Simulation summary

DFT-r2SCAN predicts that TiRu [P-6m2] (no spin) has a volume of 15.0 A^3/atom. Experimentally, TiRu (Pm-3m) has a volume of 14.47 Å³/atom (diffraction).

DFT-r2SCAN gives CuSnSbO6 [P4_2nm] a volume of 11.2 A^3/atom.

r2SCAN+rVV10 gives BiAsSe [C2/m] a volume of 27.5 A^3/atom.

PET-OMAD-S (machine-learned potential) predicts that HfScCu2Si2 [P2_1/m] (+2.4% biaxial strain in the (100) plane) has a volume of 15.5 A^3/atom.